Calculated properties

[PET-OMAD-S (machine-learned potential)] rock-salt cadmium oxide (remark: without LO-TO splitting): highest optical phonon frequency at Γ = 263 cm⁻¹; vs observed: highest zone-centre phonon = 262 cm⁻¹ (rocksalt, infrared measurements)
[MACE-MPA-0 (machine-learned potential)] rhombohedral bismuth ferrite (R3c), ε_biax = +3% in the (0001) plane: strain energy E_s = 20.11 meV atom⁻¹, mean in-plane stress σ_∥ (positive = tensile) = 7.899 GPa
[PBEsol] BeZn2S3 (P3m1): lowest optical-branch frequency at the BZ center (negative for an imaginary mode) = 66.09 cm⁻¹, one-third of the trace of the high-frequency dielectric tensor = 5.811, average κ_L at 300 K = 23.22 W/mK, phonon thermal conductivity perpendicular to the c-axis at 300 K = 24.41 W/mK, c-axis component of the lattice thermal conductivity tensor at 300 K = 20.84 W/mK, direction-averaged lattice contribution to the thermal conductivity at 300 K with every element isotopically pure = 24.54 W/mK
[r2SCAN+rVV10] Th2N2Se (P-3m1): theoretical energy gap = 1.62 eV
[r2SCAN] K4HfO4 (C2/c): formation energy = -2.25 eV per atom
[PBE] ScTiIr (Pnma): signed spin polarisation of the current (majority +, minority −) = 0.0 %
[r2SCAN] Ba2Cd3Bi4 (Cmce): cell volume per atom = 32.3 Å^3/atom
[r2SCAN+rVV10] Ta5MoAu2 (P-4m2): formation energy = -0.04 eV per atom
[HSE06] NaTiON (Pbcm): theoretical minimum direct band gap = 0.95 eV
[r2SCAN] NaTaN2 (R-3m), ε_biax = -1.6% in the (11-20) plane (remark: doubtful): electron effective mass = 0.58 m_e
[r2SCAN+U] CoAlO3 (R32): density = 5.23 g/cm3
[PET-OMAD-S (machine-learned potential)] L10 NiCu, (100) biaxial strain, ε_∥ = +4.5%, ε_⊥ = 0: lowest optical-branch frequency at the BZ center (negative for an imaginary mode) = 157.8 cm⁻¹
[PBEsol] AlTaTe (P4/nmm): density = 9.61 g/cm3, density of states at the Fermi level = 0.39 per eV per atom
[r2SCAN+rVV10] Li2MnSe2 (R-3m): formation energy = -1.15 eV per atom
[PBE+D3(BJ)] Sn2S3Se (Cm), sheet, 2 layers: cleaving energy = 0.34 J/m2
[r2SCAN, from the optical spectrum] Mg4Hg2In2Te (I4/mmm): free-carrier plasma frequency ω_p = 6.59 eV
[HSE06@PBE] cadmium chloride (CdCl2) (R-3m), ε_biax = -1.2% in the (0001) plane: theoretical energy gap = 4.83 eV; vs observed: unstrained CdCl2 (R-3m): band gap = 6.4 eV (single crystal, near-normal-incidence reflectance)
[r2SCAN+rVV10] Au3In (Pmmn): cell volume per atom = 18.1 Å^3/atom; vs observed: volume = 17.98 Å³/atom (diffraction)
[r2SCAN] Mg3Fe9Cr4O24 (P1): cell volume per atom = 9.9 Å^3/atom
[r2SCAN+D4] Bi3Al2Te3Br9 (Cm), orbitals: Al Bi Br Te: exfoliation energy per unit area = 24.3 meV/Å^2, Al s-projected share of the highest occupied states of the isolated monolayer = 0.0 %, proportion of aluminum p states at the top of the valence band of a free-standing single layer = 0.0 %, Bi s-projected share of the highest occupied states of the isolated monolayer = 0.0 %, proportion of bismuth p states at the top of the valence band of a free-standing single layer = 0.0 %, Br s-projected share of the highest occupied states of the isolated monolayer = 0.0 %
[PET-OMat-S (machine-learned potential)] LiNi2Si (Fm-3m): Hill shear modulus = 58.43 GPa, isotropic Young's modulus in the Voigt–Reuss–Hill (VRH) scheme = 155.6 GPa, single-crystal elastic constant C11 = 182.2 GPa, single-crystal elastic constant C12 = 140.0 GPa, single-crystal elastic constant C44 = 112.1 GPa, Hill-averaged Poisson ratio = 0.332
[r2SCAN+U] Ba2MnFeO6 (Fm-3m): theoretical energy gap = 0.00 eV
[r2SCAN+rVV10] Ca2MnPCl3 (P3m1): density = 2.63 g/cm3, cohesion energy = 4.33 eV per atom
[r2SCAN] AlTiTaO6 (Cm): density = 5.91 g/cm3, decomposition energy (negative if stable) = 104 meV atom⁻¹, cohesion energy = 6.82 eV per atom
[PBEsol] RaMg (Pm-3m): density = 4.88 g/cm3, density of states at the Fermi level = 0.70 per eV per atom
[PET-MAD, harmonic (on a structure that the potential relaxed and DFT didn't)] SbNTeO7 (C2): lowest zone-center optical phonon frequency (MLIP, imaginary shown as negative) = -179 cm⁻¹, highest Γ-point phonon frequency without LO-TO splitting (machine-learning potential) = 2248 cm⁻¹, lowest cell-doubling zone-boundary phonon frequency (MLIP, imaginary modes shown as negative) = -176 cm⁻¹, wavenumber of the largest imaginary mode from a machine-learned force field (written as negative, 0 if absent) = -179 cm⁻¹, maximum phonon frequency (machine-learning potential) = 2258 cm⁻¹
[HSE06] RbNaIn2Te4 (P4/mcc): theoretical minimum direct band gap = 1.67 eV
[r2SCAN] Ti2CrB6 (P6/mmm): density = 4.74 g/cm3, decomposition energy (negative if stable) = 13 meV atom⁻¹, cohesion energy = 6.40 eV per atom, density of states at the Fermi level = 0.22 per eV per atom
[r2SCAN+rVV10] gallium(III) sulfide (Ga2S3) (Cmc21) (remark: without LO-TO splitting): highest optical phonon frequency at Γ = 408 cm⁻¹; vs observed: Ga2S3 (Cc): highest zone-centre phonon = 407 cm⁻¹ (powder, Raman scattering)
[r2SCAN+rVV10] tetragonal TlS (I4/mcm): formation energy = -0.33 eV per atom; vs observed: formation enthalpy = -52.72 kJ/mol (298 K)
[MACE-MPA-0 (machine-learned potential)] HfZr2N3 (I4/mmm): Hill shear modulus = 127.6 GPa, isotropic Young's modulus in the Voigt–Reuss–Hill (VRH) scheme = 328.7 GPa, single-crystal elastic constant C11 = 422.9 GPa, single-crystal elastic constant C12 = 213.7 GPa, single-crystal elastic constant C13 = 143.7 GPa, single-crystal elastic constant C33 = 478.2 GPa
[PBE0] CdSeO3 (Pnma): PBE0 band gap = 5.43 eV